1L-germanium selenide/1L-tin monosulfide by r²SCAN+rVV10 with HSE06 band edges -> conduction-band offset (GeSe minus SnS) -0.198 eV
YMn2GaZr2N6 (Cm), (131) surface by DFT (r2SCAN) (remark: may be polar) -> specific surface energy 1.5 J m-2
triclinic MgS$_{5}$Br$_{4}$ (P1, no. 1) by a hybrid's calculation of manganese's light (HSE06 ΔSCF on r²SCAN+U's structure, scaled to measurement) -> Mn²⁺ emission energy 2.34 eV
PdCu$_{3}$ (100) covered by tetrairon nitride (100) by r²SCAN+rVV10 -> work per unit area to separate the interface into two free surfaces 4.84 J m-2, shortest film–substrate distance 2.60 angstrom, contact potential difference Φ(Fe$_{4}$N) − Φ(PdCu$_{3}$) -0.243 eV
rhombohedral Ba$_{3}$Ga$_{4}$O$_{9}$ (R$\bar{3}$m, no. 166) by DFT (r2SCAN) -> lowest optical phonon frequency at Γ (imaginary shown as negative) -71.70 cm-1, mean electronic dielectric constant ε$_{∞}$ 4.366, long-wavelength index of refraction (isotropic average) 2.090, birefringence (n$_{e}$ − n$_{o}$) 0.051
cubic AcAs (Fm$\bar{3}$m, no. 225) by hybrid DFT (HSE06) -> calculated E$_{g}$ 0.4 eV
Zn4SSeTe2 (I-4) by DFT-PBEsol -> m$_{e}$* 0.10 m₀
monoclinic LaIO$_{5}$ (C2/c, no. 15) by hybrid DFT (HSE06) -> calculated E$_{g}$ (direct) 3.28 eV, calculated band gap with SOC 3.04 eV, calculated E$_{g}$^dir (with SOC) 3.29 eV
Hf2Zr2As (P-3m1) by hybrid DFT (HSE06) -> C$_{33}$ 170.6 GPa, C$_{44}$ 45.29 GPa, isotropic Poisson ratio (VRH) 0.310, longitudinal sound speed in the polycrystalline material 4.217 km s⁻¹, shear sound speed (polycrystalline) 2.212 km s⁻¹, Debye temperature (elastic) 261.8 K
Ba3Al2Ge4 (C2/m) by DFT (r2SCAN) -> 5d-projected local density of states at the Fermi level per eV per barium atom 0.032, 3p-projected local density of states at the Fermi level per eV per aluminum atom 0.005, 4s-projected local density of states at the Fermi level per eV per germanium atom 0.002, 4p-projected local density of states at the Fermi level per eV per germanium atom 0.030
hexagonal Y$_{3}$FeAl$_{5}$ (P$\bar{6}$2m, no. 189) by SevenNet-l3i5 (machine-learned potential) (remark: not the ground state) -> mean atomic volume 20 Å³ per atom
Bi4Ta2O11 (P-1), O vacancy, site 2i at 0.48 0.45 0.69, in the growth that favours it most by r²SCAN with HSE06 band edges (remark: further charges may be stable) -> formation energy at the VBM for charge state +2 -3.45 eV, formation energy at the VBM for charge state +1 -0.55 eV, formation energy at the VBM for charge state 0 2.09 eV
CrAu8Al2 (C2/m) by DFT (r2SCAN) -> density of states at the Fermi level 0.29 per eV per atom
tetragonal BaNbRuAs$_{2}$ (I$\bar{4}$m2, no. 119), Mössbauer signal from 99Ru nuclei by DFT (r2SCAN) -> Ru isomer shift δ (vs. Ru metal) -0.50 mm/s, ruthenium nuclear quadrupole coupling e²Qq 0.64 mm/s, electric field gradient V$_{zz}$ at Ru 8.30 ×10²¹ V/m², EFG asymmetry parameter η at the Ru site 0.00
rhombohedral Li$_{6}$CdPb (R$\bar{3}$m, no. 166) by DFT (r2SCAN) -> wavelength of the dip in R(λ) 460 nm, reflectivity at the dip 27 %
tetragonal Ba$_{3}$Bi$_{2}$O$_{6}$ (I4/mmm, no. 139), (100) facet, Ba$_{3}$Bi$_{2}$O$_{6}$ termination above Ba$_{3}$Bi$_{2}$O$_{6}$ by DFT (r2SCAN) -> out-of-plane displacement of outer bismuth atoms (positive away from the slab centre) -0.16 angstrom
orthorhombic AcMgH$_{5}$ (Cmcm, no. 63) by DFT (r2SCAN) -> formation energy from the elements -0.5 eV per atom
orthorhombic BaCd$_{2}$Ti$_{2}$O$_{7}$ (Imm2, no. 44) by DFT (r2SCAN) -> ΔE(VB1–VB2) 0.63 eV
YSc3C2S2 (P3m1) by r²SCAN shifted to the HSE06 gap -> refractive index n (λ → ∞) 3.37, high-frequency dielectric constant ε$_{∞}$ 11.4, index of refraction n for 589 nm light 3.59, optical anisotropy Δn in the long-wavelength limit 0.295, Δn at 589 nm 0.335, energy at which direct absorption first reaches 1 per micrometre 1.20 eV
tetragonal CaRh$_{2}$Ge$_{2}$ (I4/mmm, no. 139) by rev-vdW-DF2 -> mean density of states in a window of roughly ±0.4 eV centred on E$_{F}$ 0.347 states/eV per atom
CuScS2 (P3m1), Mg on Cu's site by r²SCAN with HSE06 band edges -> (0/1+) charge transition level above the VBM 1.86 eV, (0/1+) charge transition level below the CBM 0.03 eV
Ruddlesden–Popper Nd$_{2}$Ti$_{2}$O$_{5}$S$_{2}$, Ti-site vacancy (V$_\text{Ti}$), at the chemical potential limit most favorable to the defect by r²SCAN with HSE06 band edges -> formation energy at the VBM for charge state 0 6.33 eV, formation energy at the VBM for charge state -4 7.63 eV
triclinic C$_{26}$H$_{28}$CoN$_{6}$O$_{8}$ (P$\bar{1}$, no. 2) by r²SCAN+rVV10 -> mean atomic volume 9 Å³ per atom
orthorhombic Sr$_{2}$IrZn$_{3}$ (Fmmm, no. 69) by DFT (r2SCAN) -> 4d-projected local density of states at the Fermi level per eV per strontium atom 0.64, 5d-projected local density of states at the Fermi level per eV per iridium atom 0.52, 3d-projected local density of states at the Fermi level per eV per zinc atom 0.010